Laboratory data

compound	volume of the conventional unit cell (experimental)
Cs2LiYCl6 (Fm-3m, Z = 4, diffraction)	1153 Å³, or 28.82 Å³ per atom
DyCrO4 (zircon type, I41/amd, 24 atoms per cell)	319.7 Å³, or 13.32 Å³ per atom
K4MnCl6 (K4CdCl6 type, R-3c, hexagonal axes, 66 atoms per cell, hexagonal cell)	1823 Å³, or 27.62 Å³ per atom
Sr4P5Pd5 (Cmcm, Z = 4, diffraction)	1125 Å³, or 20.08 Å³ per atom
Nd2Fe12P7 (P-6, Z = 1, diffraction)	276.3 Å³, or 13.16 Å³ per atom
NiSb (NiAs type (B8), P63/mmc, 4 atoms per cell, 50 at.% Sb)	69.37 Å³, or 17.34 Å³ per atom
Ba2NiWO6 (Fm-3m, Z = 4, polycrystal, powder X-ray diffraction)	526.5 Å³, or 13.16 Å³ per atom
YbAl20Cr2 (Fd-3m, 184 atoms per cell, 293 K, diffraction)	3032 Å³, or 16.48 Å³ per atom
PaIr3 (Pm-3m, 4 atoms per cell, diffraction)	66.28 Å³, or 16.57 Å³ per atom
Co2VSi (Heusler, Fm-3m, 16 atoms per cell)	181 Å³, or 11.31 Å³ per atom
BiOI (tetragonal, P4/nmm, Z = 2)	148 Å³, or 24.67 Å³ per atom
Ba4OCl6 (P63mc, Z = 2, single crystal, X-ray diffraction)	644.8 Å³, or 29.31 Å³ per atom
C10H6BrN3S (P-1, 42 atoms per cell, 293 K, diffraction)	522.7 Å³, or 12.44 Å³ per atom
Tl2Ba2CuO6 (tetragonal Tl-2201, I4/mmm, Z = 2, single crystal, annealed in Ar, quenched from 813 K, Tc 65 K, single-crystal X-ray diffraction)	346 Å³, or 15.73 Å³ per atom
LiB3H11N (Cc, 64 atoms per cell, 200 K, diffraction)	602 Å³, or 9.41 Å³ per atom
Bi2La2Ti3O12 (Aurivillius, I4/mmm, 38 atoms per cell)	484.7 Å³, or 12.76 Å³ per atom
Ba2CaWN4 (Fddd, 128 atoms per cell, 293 K, diffraction)	2339 Å³, or 18.27 Å³ per atom
H8C4NCl3O (Cc, 68 atoms per cell, 185 K, diffraction)	880.7 Å³, or 12.95 Å³ per atom
CsUAgSe3 (Cmcm, Z = 4, 153 K, diffraction)	716.5 Å³, or 29.85 Å³ per atom
Sr2CaTeO6 (P21/c, 20 atoms per cell, diffraction)	278.2 Å³, or 13.91 Å³ per atom
ZrNi2 (Fd-3m, 24 atoms per cell, polycrystal, powder XRD)	328.8 Å³, or 13.70 Å³ per atom
AmO2F2 (R-3m, hexagonal axes, Z = 3, X-ray diffraction)	234.8 Å³, or 15.65 Å³ per atom
Ir3Si (U3Si type, I4/mcm, 16 atoms per cell)	216.6 Å³, or 13.54 Å³ per atom
Y4In20Ni11 (C2/m, 70 atoms per cell, diffraction)	1324 Å³, or 18.91 Å³ per atom
N2TeSeSCl2 (Pbca, 56 atoms per cell, 150 K, diffraction)	1319 Å³, or 23.55 Å³ per atom
PH5AuC5ClO (Fdd2, Z = 16, 103 K, diffraction)	2843 Å³, or 12.69 Å³ per atom
ThMo2O8 (Pbca, Z = 8, diffraction)	1454 Å³, or 16.53 Å³ per atom
K5TlCSe3O3 (P-1, Z = 2, 100 K, diffraction)	611.1 Å³, or 23.50 Å³ per atom
VIr3 (Pm-3m, 4 atoms per cell, diffraction)	55.31 Å³, or 13.83 Å³ per atom
CeRu4As12 (Im-3, Z = 2, X-ray diffraction)	612.1 Å³, or 18.00 Å³ per atom
Al3Zr (L1_2, Pm-3m, 4 atoms per cell)	67.92 Å³, or 16.98 Å³ per atom
VSO5 (Pnma, 28 atoms per cell, 292 K, diffraction)	327.5 Å³, or 11.70 Å³ per atom